DFT results

At the DFT-r2SCAN level, trigonal F6LiRbZr (space group P312, No. 149) shows a calculated direct gap Eg,dir of 7.772 eV.
At the DD-r²SCANH level, orthorhombic AuLiO2 (space group Cmcm, No. 63) shows a calculated direct gap Eg,dir of 3.481 eV.
According to DD-r²SCANH, tetragonal CdTe2Zn (space group P-4m2, No. 115) has a calculated direct gap Eg,dir of 1.896 eV.
According to MGGAC, tetragonal SSeSn (space group I4_1md, No. 109) (+1% uniaxial strain along [110]) has a calculated direct gap Eg,dir of 1.587 eV.
At the GLLB-SC level, cubic MgO4Zn3 (space group P-43m, No. 215) shows a calculated direct gap Eg,dir of 3.246 eV. In experiments on Mg0.25Zn0.75O (alloy, wurtzite, P63mc), the band gap is 3.8 eV (film, 300 K, optical absorption).
At the HSE06@PBE level, rhombohedral SSeSnZn (space group R3m, No. 160) shows a calculated direct gap Eg,dir of 1.492 eV.
At the DFT-PBEsol level, rhombohedral O12PbSnSr8 (space group R-3, No. 148) (+2% uniaxial strain along [11-20]) shows a calculated direct gap Eg,dir of 2.440 eV.
According to HSE12s, monoclinic Al3As2GaPSb (space group Cm, No. 8) has a calculated direct gap Eg,dir of 1.192 eV.